Calculated properties

Within PBEsol+DMFT, RuPdNi2 (P4/mmm) is found to have a largest long-lived d-shell local moment in the paramagnetic state of 0.589 μB, a largest instantaneous d-shell magnetic moment of 1.649 μB and a QP mass enhancement of 1.676.

Within r2SCAN, NbHfSb (No. 62) is found to have a N(E$_F$) of 0.45 per eV per atom.

the a-Nb$_{0.6}$Sc$_{0.4}$O$_{1.8}$N$_{0.2}$/InAs interface was studied in r2SCAN with hybrid band edges (remark: a learned potential made the glass; this method failed its lab check), where its CBO (Nb$_{0.6}$Sc$_{0.4}$O$_{1.8}$N$_{0.2}$ relative to InAs) equals 2.136 eV and its VBO (hole barrier) equals 2.397 eV.

Within r2SCAN with spin–orbit coupling, Ag2HgSiTe2Se2 (C2) (remark: The undoped crystal's own electrons and holes change the coefficient by 10 μV/K or more up to 10¹⁸ per cm³ at 600 K and up to 10¹⁹ at 900 K, and the second set's often at heavier doping and lower temperature too. Those values, of which some even have their sign reversed, hang on the gap, and on giving electrons and holes the same relaxation time. r2SCAN usually makes a gap too narrow. HSE06 gives these bands a gap of 0.88 eV) is found to have a S$_{undoped}$(300 K) of -465 μV K⁻¹, a S$_{undoped}$(600 K) of -281 μV K⁻¹ and a S$_{undoped}$(900 K) of -218 μV K⁻¹.

Within r2SCAN, Tl2EuP4O12 (I-4) is found to have an atomic volume of 15.5 Å³/atom.

InIrTi$_4$ (No. 12) was studied in r2SCAN, where its unscreened Drude plasma energy equals 3.10 eV, its minimum principal-axis bare plasma energy ħω_p,min equals 1.96 eV, its position of the lowest plasmon resonance equals 15.04 eV, its solar absorptance at zero transmittance equals 42 %, its visible light transmission (VLT) through a 10 nm film equals 20 % and its width of the hyperbolic frequency range equals 0.00 eV.

Ti$_2$CrS$_6$ (No. 12) was studied in r2SCAN+rVV10 (remark: metallic, and in good metals electrons carry most of the heat), where its Pugh's ratio B/G equals 2.19, its speed of longitudinal sound waves equals 4.43 km s⁻¹, its shear-wave speed c$_s$ equals 2.36 km s⁻¹, its Debye-averaged speed of sound equals 2.64 km s⁻¹, its Debye temperature T$_D$ equals 293 K and its minimum lattice thermal conductivity κ$_{min}$ equals 0.71 W/m-K.

In$_4$Mg$_4$La$_5$ (No. 87) was studied in r2SCAN, where its atomic volume equals 29.9 Å³/atom.

Neutral antisite S on the Se sublattice (site 1 of 3) in ordered GeS$_{0.5}$Se$_{0.5}$ (No. 156) (48-atom cell, from the pure elements) was studied in optPBE-vdW (remark: doubtful: it includes the strain energy of another functional's geometry), where its defect formation energy equals -0.36 eV.

Sn$_2$Zr$_3$Se$_8$ (No. 12) was studied in r2SCAN+rVV10, where its stiffness coefficient c$_{11}$ equals 67.4 GPa, its stiffness coefficient c$_{12}$ equals 15.6 GPa, its stiffness coefficient c$_{13}$ equals 29.2 GPa, its stiffness coefficient c$_{22}$ equals 72.5 GPa, its stiffness coefficient c$_{23}$ equals 32.3 GPa and its stiffness coefficient c$_{33}$ equals 78.4 GPa.

A neutral vacant Au site (5-fold site) in Sn$_4$Au$_3$AgLa$_2$ (No. 115) (30-atom cell, from the pure elements) was studied in SevenNet-0 (machine-learned potential), where its defect formation energy equals 0.47 eV.

Al$_4$AuSr (No. 63) was studied in r2SCAN, where its G-modulus equals 49 GPa and its modulus of elasticity in tension equals 120 GPa.

Sr3Mn2TiO9 (P-3m1) (at 600 K) was studied in r2SCAN+U, where its cutoff frequency for 50% of the phonon heat transport in 100 nm grains equals 138 cm⁻¹ and its cutoff frequency for 90% of the phonon heat transport in 100 nm grains equals 380 cm⁻¹.

RuAgF$_6$ (No. 148) was studied in r2SCAN, where its conduction-band density-of-states effective mass equals 6.3 m0, its N$_C$ (300 K) equals 3.9e+20 cm^-3, its gap to the next-higher conduction band in the same spin channel equals 0.06 eV, its hole effective mass equals 43 m0, its m$_h$* (DOS) equals 25 m0 and its VB effective density of states at 300 K equals 3.2e+21 cm^-3.

Within r2SCAN+rVV10, the tetragonal ScPO$_4$(110)/monoclinic Nb$_2$O$_5$(100) interface is found to have an ideal work of separation (W$_{sep}$) of 0.679 J/m², a shortest interatomic distance across the interface of 2.13 Å and an interfacial dipole energy of 0.528 eV.

monazite-type BiPO$_4$ was studied in r2SCAN, where its electron self-trapping energy equals 0.55 eV, its self-trapped electron level depth equals 1.90 eV and its self-trapping energy E$_{ST}$ of an electron polaron on a metal or metalloid atom equals 0.55 eV.

Within r2SCAN+rVV10, YPSe$_2$S$_2$ (No. 2) is found to have an in-plane electron mass of 0.63 m0, a conduction-band density-of-states effective mass of 1.7 m0, a N$_C$ (300 K) of 5.3e+19 cm^-3, an energy separation to the next conduction band of 0.63 eV, a hole effective mass of 3.2 m0 and a hole eff. mass (in-plane) of 3.1 m0.

Within r2SCAN, Np$_3$BiK$_4$O$_{12}$ (No. 12) is found to have a computed energy gap of 0.96 eV.

Within r2SCAN, TiV5Au2 (P-4m2) is found to have a width of the hyperbolic frequency range of 0.00 eV and an average interband ε₂ between 800 and 2500 nm of 53.

Within r2SCAN+SOC, Al5P2As2Sb (R3m) is found to have a formation energy per atom of -0.56 eV atom⁻¹.

When SiO2 (P3221) is measured, the volume is 12.55 Å³/atom (diffraction). α-PbO2-type SiO$_2$ was studied in PBEsol, where its atomic volume equals 7.7 Å³/atom.

Within r2SCAN, olivine-type Mg$_2$GeS$_4$ (at 300 K) is found to have a third-order anharmonic force in classically sampled thermal configurations as a percent of the harmonic force of 17, a percentage of the inverse lifetime of heat-carrying phonons due to four-phonon collisions of 5 and a coherences' conductivity κ$_C$ as a percentage of total lattice thermal conductivity of 9.

Within r2SCAN, La2Lu5Pd4 (I4/mmm) (remark: the magnetic order is undecided) is found to have a maximum magnetic moment on an individual atom of 0.10 μB, a μ$_{0M}$ of 0.03 T, a magnitude of the spin polarization at the Fermi level of 5 % and an energy change from FM to the most stable non-FM ordering of 2 meV per magnetic atom.

Within r2SCAN+U+rVV10, SnTiO$_2$ (No. 10) (remark: the magnetic order is undecided) is found to have a magnetic moment of 0.01 Bohr magnetons per atom.

A vacant Se site in Cd$_3$SeS$_2$ (No. 43) (in the growth that favours it most) was studied in r2SCAN+rVV10 with HSE06 band edges (remark: further charges may be stable), where its E$_f$(q = +2, E$_F$ = E$_{VBM}$) equals -0.71 eV, its E$_f$(q = +1, E$_F$ = E$_{VBM}$) equals 0.83 eV and its E$_f$(q = 0, E$_F$ = E$_{VBM}$) equals 1.31 eV.

Within r2SCAN+rVV10 with HSE06 band edges, WSi$_2$N$_4$/HfNCl bilayer is found to have a CBM of WSi$_2$N$_4$ relative to HfNCl of 1.191 eV.

PdCuTe$_4$ (No. 10) was studied in r2SCAN+rVV10, where its volume-normalized absorption cross section of a small nanosphere in water (400–700 nm) equals 23 μm²/μm³ and its volume-normalized absorption cross section of a small nanosphere in water (700–1350 nm) equals 5.8 μm²/μm³.

Experiment gives CeTe3 (Cmcm) b = 26.02 Å (single crystal, X-ray diffraction, on the paper's own axes). CeTe$_3$ (No. 63) was studied in optB86b-vdW, where its unit cell dimension a equals 4.409 Å, its unit cell dimension b equals 25.328 Å and its c lattice constant equals 4.410 Å.

HfNbSn (I4/mmm) was studied in r2SCAN, where its ω$_p$ equals 3.77 eV, its rms Fermi velocity ⟨v_F²⟩^(1/2) equals 5.31 ×10⁵ m/s, its product of resistivity and mean free path equals 18.8 ×10⁻¹⁶ Ω m², its lowest plasma frequency ω$_p$ equals 3.62 eV, its largest principal value of ω$_p$ equals 3.85 eV and its best-axis ρλ equals 18.4 ×10⁻¹⁶ Ω m².

Within r2SCAN, BiSc$_4$PTe$_2$ (No. 10) is found to have a V$_{zz}$(Bi) of -1.68 ×10²¹ V/m², an asymmetry parameter of the electric field gradient at Bi of 0.21, a Bi quadrupolar coupling magnitude of 17.1 MHz, a maximum bismuth nuclear quadrupole resonance (NQR) frequency of 2.84 MHz, a V$_{zz}$(P) of -0.57 ×10²¹ V/m² and an asymmetry parameter of the electric field gradient at P of 0.33.

ordered Cd$_{0.25}$Hg$_{0.75}$S$_{0.75}$Se$_{0.25}$ (No. 160) was studied in r2SCAN+rVV10, where its formation energy per atom equals -0.38 eV atom⁻¹.

Ba$_3$CoC$_3$N$_3$ (No. 176) was studied in r2SCAN with spin–orbit coupling (remark: The undoped crystal's own electrons and holes change the coefficient by 10 μV/K or more up to 10¹⁸ per cm³ at 600 K and up to 10¹⁹ at 900 K, and the second set's often at heavier doping and lower temperature too. Those values hang on the gap, and on giving electrons and holes the same relaxation time. r2SCAN usually makes a gap too narrow. HSE06 gives these bands a gap of 1.18 eV), where its intrinsic Seebeck coefficient along the a axis at 600 K equals -448 μV K⁻¹, its intrinsic Seebeck coefficient along the a axis at 900 K equals -312 μV K⁻¹, its undoped c-axis Seebeck coefficient at 600 K equals 286 μV K⁻¹ and its undoped c-axis Seebeck coefficient at 900 K equals 189 μV K⁻¹.